Computed values

Zn2Al2SnAs4Se [I-4m2], temperature: 300 by Boltzmann equation in PET-MAD, on a structure that the potential relaxed and DFT didn't -> mean lattice thermal conductivity at 300 K by the Boltzmann equation in a learned potential 15.33 W/(m K), lattice thermal conductivity in its best direction at 300 K by the Boltzmann equation in a learned potential 17.79 W/(m K), lattice thermal conductivity in its worst direction at 300 K by the Boltzmann equation in a learned potential 10.42 W/(m K), ratio of the best direction's lattice thermal conductivity to the worst's at 300 K by the Boltzmann equation in a learned potential 1.71, mean lattice thermal conductivity with one isotope of each element at 300 K by the Boltzmann equation in a learned potential 15.97 W/(m K), mean width of the phonons, as a share of their frequency, at 300 K by the Boltzmann equation in a learned potential 0.69 %
GeSiC [#44], +1.5% uniaxial strain along [100] by GFN1-xTB (tight binding) (remark: without LO-TO splitting) -> top optical phonon 555 cm⁻¹
La2RuN3 [Immm] by r²SCAN -> bulk modulus 159 GPa
NaLaP2O7 [#62] by r2SCAN shifted to the HSE06 gap -> refractive index at long wavelengths 1.63, electronic permittivity 2.65, refractive index at 589 nm 1.64, birefringence at long wavelengths 0.016, birefringence at 589 nm 0.018, Abbe number 74
IrSb2 [#14] by N12-SX -> theoretical smallest direct gap 1.158 eV
MgFeGe [P4/nmm] by r²SCAN -> absorption of a small sphere in water (400 to 700 nm) 17 μm²/μm³, absorption of a small sphere in water (700 to 1350 nm) 6.8 μm²/μm³
Ca3Pt7Si4 [#12] by r²SCAN -> mean ε2 of the transitions between bands from 800 to 2500 nm 34.8, mean absorption of a small sphere in water from 700 to 1350 nm 5.5 μm² per μm³, mean absorption of a small sphere in water from 400 to 700 nm 16.3 μm² per μm³
Mo3S3Br [#148] by r²SCAN -> permittivity at 633 nm (ε1) 15, permittivity at 633 nm (ε2) 12
Ca2V(PO4)(P2O7) [#14] by r2SCAN+U and HSE06 -> electronic permittivity 2.91, ionic permittivity 8.10, refractive index 1.70, birefringence 0.037, reflectance below the gap 0.068, electronic polarisability 18.6 Å³ per formula unit
PdAl3 [#11] by r²SCAN -> plasma frequency 5.37 eV, rms Fermi velocity 7.89 ×10⁵ m/s, resistivity times mean free path 14.8 ×10⁻¹⁶ Ω m², lowest plasma frequency 4.24 eV, highest plasma frequency 6.77 eV, resistivity times mean free path along best axis 9.77 ×10⁻¹⁶ Ω m²
MoCo3 [#139] by PBEsol -> energy of formation -0.03 eV per atom [lab value: MoCo3 (P63/mmc): formation enthalpy = -21.2 kJ/mol (298 K, solid-electrolyte emf data)]
Sr4Ir3C5 [#12] by r²SCAN -> colour CIELAB (L*) 65, colour CIELAB (a*) 0.00, colour CIELAB (b*) -1, colour CIELAB (C*) 1
Ti2Cu3 [Cmcm] by PBEsol -> energy of formation -0.10 eV per atom [lab value: Ti2Cu3 (P4/nmm): formation enthalpy = -0.09701 eV/atom (calorimetry)]
CsMo(SO4)2 [#147] by r2SCAN+U -> Curie temperature 4.1 K, mean field temperature 8.6 K, Curie Weiss temperature 8.6 K, magnon bandwidth 2.2 meV
TiFeSi [#38] by r²SCAN -> interband ε2 (0.5 eV) 42, interband ε2 (0.75 eV) 40, interband ε2 (1 eV) 35, interband ε2 (1.25 eV) 28, interband ε2 (1.5 eV) 26, interband ε2 (2 eV) 23
Rh2MnPb [#225] by r²SCAN -> electrons per atom (filled shells, Pb 6p) 2.8, band centre from the Fermi level (filled shells, Pb 6p) -4.26 eV
C16H24CaN6O10S4 [#2] by r2SCAN + SOC -> valence spin splitting 0.00 meV, valence spin splitting coefficient α 0.00 eV Å, conduction spin splitting 0.00 meV, conduction spin splitting coefficient α 0.00 eV Å
ScTa2Ru3 [#123] by r²SCAN -> net spin moment (with spin-orbit coupling) 0.26 μB per formula unit
Cu2Cr3TiSe8 [#166] by r²SCAN -> shear modulus 30.1 GPa, Young's modulus 80.2 GPa, Poisson ratio 0.33, density 5.64 g/cm³, hydrostatic bulk modulus 79.9 GPa, universal anisotropy index 0.03
ZrPb2S5Se [P3m1] by LDA -> energy of formation -0.60 eV per atom
SrMg3SnN4 [#84], gap: HSE06, wavelength: 193, period: 100, width: 30, height: 150 by Meep, on r2SCAN with the gap of HSE06 -> wire-grid extinction ratio at 193 nm 39.2 dB, wire-grid transmittance at 193 nm 29 %
wurtzite GaSb by HSEsol -> theoretical least direct gap 0.69 eV, density 5.67 g/cm³, energy above competing phases 11 meV/atom [lab value: GaSb (P63mc): band gap = 0.84 eV (nanostructure, monochromated valence EELS onset); GaSb (zincblende, F-43m): density = 5610 kg/m³, or 5.61 g/cm³ (298 K)]
P21/c Co2Al9(001) on Ibam SiS2(010) by r2SCAN+rVV10 (remark: this method failed a lab check: work of separation) -> work of separation 0.47 J/m²
Ti2SSe2Te [#156] by rVV10 -> bulk modulus 36 GPa
Ga4N3P [#8] by PBEsol -> energy of formation -0.35 eV per atom
Hf2ON2 [#1] by r²SCAN -> energy above hull 7 meV/atom, cohesive energy 7.49 eV/atom, density 10.5 g/cm³, formation energy with spin-orbit coupling -2.459 eV/atom
Ag2TeO3 [#14] by HSEsol -> theoretical least direct gap 3.31 eV, density 7.24 g/cm³, energy above competing phases 64 meV/atom
HfP2S6 [#146] by r2SCAN+rVV10 -> bulk modulus 22 GPa
NaBC4O8 [Cmcm] by r²SCAN -> rms displacement along one axis at 298 K (Na) 0.174 Å, rms displacement along one axis at 298 K (B) 0.120 Å, rms displacement along one axis at 298 K (C) 0.121 Å, rms displacement along one axis at 298 K (O) 0.139 Å
Rh2Ir3 [#139] by r²SCAN -> mean Bader charge (Rh) 0.10 e, mean Bader charge (Ir) -0.07 e
Al4InNPAs3 [Cm] by PET-MAD-S 1.6 (machine-learned potential) -> energy of formation -0.60 eV per atom
Pt6Ni5Si [#65], (010) facet, 17.3 Å film by r2SCAN+rVV10 -> work function 5.26 eV